Computed values

formula & symmetry & method & result & experiment \\
\hline
LaPt & Cmcm & DFT-r2SCAN & superconducting pairing gap 0.053 meV; λ_L 45 nm; coherence length in the superconducting state 1700 nm; phonon-enhanced Sommerfeld coefficient 4.9 mJ/(K² mol of formula units); N(E_F) for both spins 0.72 per eV per atom; ħΩ_p 5.3 eV & Sommerfeld coefficient 6 mJ/(mol K²) \\
BaSn5 & P6/mmm & PBEsol with spin–orbit coupling & superconducting pairing gap 0.50 meV; relative width of the superconducting gap distribution 38 %; λ_L 44 nm; coherence length in the superconducting state 220 nm; phonon-enhanced Sommerfeld coefficient 11 mJ/(K² mol of formula units); N(E_F) for both spins 0.43 per eV per atom & Sommerfeld coefficient 10.8 mJ/(mol K²) (roughly, down to 0.4 K, by relaxation calorimetry, on a single crystal) \\
LaPd2Si2 & I4/mmm & DFT-r2SCAN & superconducting pairing gap 0.048 meV; λ_L 45 nm; coherence length in the superconducting state 2000 nm; phonon-enhanced Sommerfeld coefficient 7.3 mJ/(K² mol of formula units); N(E_F) for both spins 0.44 per eV per atom; ħΩ_p 5.2 eV & Sommerfeld coefficient 6 mJ/(mol K²) (at a low temperature, from the heat capacity) \\
AlB2-type scandium diboride & P6/mmm & DFT-r2SCAN & superconducting pairing gap 0.016 meV; λ_L 41 nm; coherence length in the superconducting state 6600 nm; phonon-enhanced Sommerfeld coefficient 2.6 mJ/(K² mol of formula units); N(E_F) for both spins 0.28 per eV per atom; ħΩ_p 5.6 eV & Sommerfeld coefficient 2.199 mJ/(mol K²) \\
iridium (Ir) & P6_3/mmc & DFT-r2SCAN & superconducting pairing gap 0.19 meV; relative width of the superconducting gap distribution 31 %; λ_L 27 nm; coherence length in the superconducting state 500 nm; phonon-enhanced Sommerfeld coefficient 3.3 mJ/(K² mol of formula units); N(E_F) for both spins 0.95 per eV per atom & Ir (A1, Fm-3m): Sommerfeld coefficient 3.19 mJ/(mol K²) \\
IrGe & Pnma & DFT-r2SCAN & superconducting pairing gap 0.64 meV; relative width of the superconducting gap distribution 64 %; λ_L 52 nm; coherence length in the superconducting state 98 nm; phonon-enhanced Sommerfeld coefficient 4.4 mJ/(K² mol of formula units); N(E_F) for both spins 0.52 per eV per atom & Sommerfeld coefficient 3.52 mJ/(mol K²) (below 6 K, from the heat capacity, on a polycrystal) \\
LaRhSi3 & I4mm & DFT-r2SCAN & superconducting pairing gap 0.34 meV; relative width of the superconducting gap distribution 66 %; λ_L 57 nm; coherence length in the superconducting state 230 nm; phonon-enhanced Sommerfeld coefficient 6.6 mJ/(K² mol of formula units); N(E_F) for both spins 0.37 per eV per atom & Sommerfeld coefficient 6.05 mJ/(mol K²) (BaNiSn3 type, heat capacity) \\
CuRh2Se4 & Fd-3m & DFT-r2SCAN & superconducting pairing gap 0.87 meV; relative width of the superconducting gap distribution 3.6 %; λ_L 140 nm; coherence length in the superconducting state 24 nm; phonon-enhanced Sommerfeld coefficient 26 mJ/(K² mol of formula units); N(E_F) for both spins 0.86 per eV per atom & Sommerfeld coefficient 21.07 mJ/(mol K²) (at up to 6 K, from the heat capacity, on a polycrystal) \\